formula, symmetry, observed, theory, r2SCAN coherence fraction κC/(κP + κC) at 300 K [%], max/min LTC anisotropy at 300 K (DFT-r2SCAN + BTE), lowest principal lattice thermal conductivity at 300 K from the phonon Boltzmann equation with r2SCAN force constants [W/m·K], mean relative phonon linewidth at 300 K (r2SCAN) [%], "κl,avg (300 K, phonon BTE, r2SCAN) [W/m·K]"
O₇Sc₂Si₂, P2₁/c, "O7Sc2Si2 (C2/m): thermal conductivity 9.3 W/(m K) (polycrystal, 295 K, steady-state thermoreflectance)", Boltzmann equation in r²SCAN, 6.21, 1.18, 7.50, 1.6, 7.97
orthorhombic BeN₂Si, -, -, Boltzmann equation in r²SCAN, 0.16, 1.04, 140.83, 0.2, 144.46